With DFT-PBEsol, we obtain for MoZrTiN₃ (#107) (cell parameters taken from HfZrTiN₃) a density of states within about 0.2 eV of the Fermi energy of 0.500 states/eV per atom. Calculations on shandite Ni₃Sn₂S₂ with DFT-PBEsol yield a ρ(300 K) of 43 micro-ohm cm. When it is measured, the resistivity is 40 μΩ cm (polycrystal, 98% dense, 300 K, Linseis LSR3-800). With DFT-PBEsol, we obtain for LiZnPS4 (I-4) (at 1.5 GPa) a relative change in volume ΔV/V0 of -4.230 %. Calculations on SnGe3Se4 (Pm) (+1.5% uniaxial strain along [010]) with GLLB-SC yield a computed Eg (direct) of 1.353 eV. Calculations on NaMgMn(PO₄)₂ (#8) with r2SCAN+U yield a magnetic moment per atom of 0.0 μ_B/atom. Calculations on RbGa7 (R-3m) with DFT-r2SCAN yield a cell volume per atom of 22 Å3/atom. As measured, it has a volume of 22.46 Å³/atom (diffraction). Calculations on TiNiH₃ (#63) with DFT-r2SCAN yield a cell volume per atom of 7 Å3/atom. Calculations on VO₂(R) with r2SCAN+rVV10 yield a heat of formation of -2.7 eV/atom. Measurements on it find a formation enthalpy of -2.46 eV/atom (tetragonal).